Computed values

We ran r2SCAN with HSE06 band edges on the Al_Ti defect in ordered PbZr0.2Ti0.8O3 (No. 35) (crystallographic site 4e, x/a = 0, y/b = 0.1, z/c = 0.45) and found that its (+/0) defect level above the top of the valence band is 0.13 eV, its (+/0) defect level below the bottom of the conduction band is 3.07 eV, its (0/−) defect level above the top of the valence band is 0.19 eV and its (0/−) defect level below the bottom of the conduction band is 3.01 eV.
When the Co_Pd defect in Ba2CaPd3O6 (No. 69) (on the 8g position, fractional coordinates 0.33, 0, 0) is calculated with r2SCAN with HSE06 band edges (remark: further charges may be stable), the (+/0) defect level above the top of the valence band is 1.40 eV, the (+/0) defect level below the bottom of the conduction band is 1.66 eV and the (0/−) defect level above the top of the valence band is 2.57 eV.
When ordered BeZnTe0.5S1.5 (No. 8) is calculated with DFT-PBEsol, the heat of formation is -0.69 eV per atom.
When YV6Sn4Ge2 (P6/mmm) is calculated with DFT-r2SCAN, the principal EFG component V_zz at the Y site is -1.95 ×10²¹ V/m², the EFG asymmetry (Y) is 0.40, the principal EFG component V_zz at the V site is -4.22 ×10²¹ V/m², the EFG asymmetry (V) is 0.86, the magnitude of the V quadrupole coupling constant is 5.30 MHz and the highest NQR transition frequency for V is 1.05 MHz.
When MgCdMnTe3 (No. 156) is calculated with r2SCAN+rVV10, the maximum local spin magnetic moment μ_spin within a sphere is 4.39 μ_B.
When Ba2SrWO6 (No. 14) is calculated with DFT-r2SCAN, the stiffness coefficient c11 is 174 GPa, the stiffness coefficient c12 is 108 GPa, the stiffness coefficient c13 is 83.2 GPa, the stiffness coefficient c22 is 166 GPa, the stiffness coefficient c23 is 53.9 GPa and the stiffness coefficient c33 is 193 GPa.
We ran r2SCAN+rVV10 on a-Ge0.29Sb0.18S0.53 (remark: a learned potential made the glass) and found that its c_v (harmonic, 100 K) is 0.244 J g⁻¹ K⁻¹, its c_v (harmonic, 150 K) is 0.309 J g⁻¹ K⁻¹, its c_v (harmonic, 200 K) is 0.346 J g⁻¹ K⁻¹, its c_v (harmonic, 250 K) is 0.367 J g⁻¹ K⁻¹, its c_v (harmonic, 300 K) is 0.381 J g⁻¹ K⁻¹ and its c_v (harmonic, 400 K) is 0.395 J g⁻¹ K⁻¹.
When ZrTiPd2Si4 (P4mm) is calculated with PET-OMAD-S (machine-learned potential) (remark: without LO-TO splitting), the highest phonon wavenumber at q = 0 (without LO–TO splitting) is 330 cm⁻¹.
We ran r2SCAN+rVV10 with HSE06 band edges on NaCl(100) (Fm-3m) on top of InP(100) (F-43m) and found that its VBO (NaCl − InP) is -2.91 eV and its CBO (NaCl − InP) is 2.39 eV.
When CaIrAl4 (Pmma) is calculated with DFT-r2SCAN, the volume per atom is 18.6 Å^3/atom.
When CaLa2Te4 (No. 63) is calculated with r2SCAN+rVV10, the average Bader volume per Ca atom is 16.3 Å^3, the average Bader volume per La atom is 23.6 Å^3 and the average Bader volume per Te atom is 48.7 Å^3.
When Dy2HgO4 (No. 12) is calculated with DFT-r2SCAN, the average electron effective mass is 1.20 m₀.
When Tl2AcNp3O12 (C2/m) is calculated with r2SCAN+U, the hull distance is 52 meV/atom and the calculated density is 8.13 g/cm^3.
When Ti6CuAlGa (No. 174) is calculated with HSE12, the N(E) within ~0.4 eV of E_F is 0.617 states/eV per atom.
When BaPtSi3 (No. 107) is calculated with DFT-r2SCAN, the electrical resistivity at 300 K is 26.0 micro-ohm cm.
We ran DFT-HSE06 on BiSb (R3m) and found that its calculated minimum direct energy gap is 0.45 eV and its calculated band gap with SOC is 0.00 eV.
When SiO(SeO3) (No. 33) is calculated with r2SCAN+rVV10, the heat of formation is -1.81 eV per atom.
We ran DFT-r2SCAN on EuZn13 (No. 226) and found that its principal EFG component V_zz at the Eu site is 0.00 ×10²¹ V/m².
We ran a hybrid's calculation of manganese's light (HSE06 ΔSCF on r2SCAN+U's structure, scaled to measurement) on colquiriite-type LiCaGaF6 and found that its emission energy E_em of Mn²⁺ is 2.448 eV.
We ran DFT-PBEsol on vacancy-ordered double perovskite cesium hexachlorogermanate and found that its volume per atom is 29.5 Å^3/atom. As measured, it has a volume of 29.56 Å³/atom (diffraction).
When the (116) surface of WCr2 (I4/mmm) (no spin) is calculated with DFT-r2SCAN, the surface energy is 3.66 J/m².
When the O_Se defect in beta-gallium selenide (growth conditions most conducive to defect formation) is calculated with r2SCAN+rVV10 with HSE06 band edges, the charge-state 0 formation energy (E_F at the VB maximum) is 0.93 eV, the charge-state -1 formation energy (E_F at the VB maximum) is 3.08 eV and the charge-state -2 formation energy (E_F at the VB maximum) is 4.93 eV.
We ran DFT-r2SCAN on gamma-lithium iron(III) oxide and found that its calculated density is 4.43 g/cm^3, its E_compound − E_competing phases is 24 meV/atom and its cohesive energy is 4.89 eV per atom. Measurements on LiFeO2 (cubic, Fm-3m) find a density of 4.368 g/cm³ (single crystal).
We ran HSE06+SOC on valence-band holes in NaCdSb (No. 62) and found that its thermopower S with 1e+18 carriers/cm³ at 900 K is -142 μV/K, its thermopower S with 1e+19 carriers/cm³ at 900 K is 245 μV/K, its thermopower S with 1e+20 carriers/cm³ at 900 K is 204 μV/K and its thermopower S with 1e+21 carriers/cm³ at 900 K is 69 μV/K.